Q: What does r2SCAN+rVV10 give for CsCu5S3 (Pmma)?
A: The density is 5.55 g/cm³, the energy above competing phases is 0 meV/atom and the cohesive energy is 3.89 eV/atom.

Task: estimate the PBEsol result for lanthanum iridium silicide (LaIrSi3) (I4mm, no. 107) (+2% (001) biaxial strain).
Answer: resistivity times mean free path, ρλ (along c) 17.08 10⁻¹⁶ Ω m², energy relative to the unstrained cell 9.894 meV/atom and mean in-plane stress, positive in tension 4.299 GPa

Task: estimate the PET-OMat-S+D3(BJ) (machine-learned potential) result for ordered Ge0.5Si0.5C (P-6m2, no. 187) (-2% uniaxial strain parallel to [1-100]).
Answer: energy relative to the unstrained cell 6.070 meV/atom and uniaxial stress, positive in tension -7.312 GPa

Q: What does r2SCAN+D4 give for C7H4NCl (Pmm2, no. 25)?
A: The theoretical least direct gap is 3.58 eV.

Task: estimate the a sum over the Fermi surface (r2SCAN on LDA's structure, without spin-orbit coupling) result for Nb3AsTeI5 (Pm, no. 6).
Answer: mean plasma frequency 1.00 eV, lowest plasma frequency of any direction 0.40 eV, highest plasma frequency of any direction 1.61 eV, root-mean-square Fermi velocity 1.76 10⁵ m/s, resistivity times mean free path 114.5 10⁻¹⁶ Ω m² and resistivity times mean free path, along the best axis 55.6 10⁻¹⁶ Ω m²

Q: What does r2SCAN+rVV10 give for ErOBr (P4/nmm, no. 129)?
A: The density is 7.44 g/cm³ and the energy above competing phases is -104 meV/atom.

Task: estimate the r2SCAN result for the Ca-Pt-Cd compound Ca2PtCd (Fm-3m, no. 225).
Answer: mean ε2 of the transitions between bands from 800 to 2500 nm 5.4, mean absorption of a small sphere in water from 700 to 1350 nm 7.7 μm² per μm³ and mean absorption of a small sphere in water from 400 to 700 nm 36.0 μm² per μm³

Experimentally, Tl4HfS4 (P-1) has a volume of 26.25 Å³/atom (296 K, diffraction).
Q: What does PBE give for thallium hafnium sulfide (Tl4HfS4) (I-4, no. 82)?
A: The volume is 35.3 Å³ per atom.

Task: estimate the AM05 result for BaMg2Sb2 (P-3m1) (at 4.5 GPa).
Answer: mean electron mass 0.31 electron masses

Task: estimate the r2SCAN+rVV10 result for Co3Ni2Rh (C2/m).
Answer: density 9.81 g/cm³, energy above competing phases 30 meV/atom, cohesive energy 5.09 eV/atom and states at Fermi level 0.97 per eV per atom

Task: estimate the r2SCAN result for sodium strontium lead telluride (Na2SrPb2Te4) (R-3m, no. 166).
Answer: electronic permittivity by r2SCAN 8.20

Task: estimate the r2SCAN result for lanthanum gold germanide (LaAuGe) (P63mc, no. 186).
Answer: density 9.46 g/cm³, cohesive energy 4.72 eV/atom and states at Fermi level 0.19 per eV per atom

Q: What does r2SCAN give for the V-Mn-Ir-Ga compound VMnIrGa (Imm2, no. 44)?
A: The density is 11.07 g/cm³, the cohesive energy is 4.89 eV/atom and the states at Fermi level is 0.49 per eV per atom.

Task: estimate the PBE result for Ti4Mo2Al3 (P-31m).
Answer: density 5.36 g/cm³, energy above competing phases 36 meV/atom, cohesive energy 5.22 eV/atom and states at Fermi level 0.79 per eV per atom

Q: What does PBE give for europium gold arsenide (Eu2AuAs) (R-3m, no. 166)?
A: The energy of formation is -1.00 eV per atom.

Q: What does r2SCAN+rVV10 give for La6Ge3I5 (C2/m, no. 12)?
A: The net moment is 0.00 μB per atom.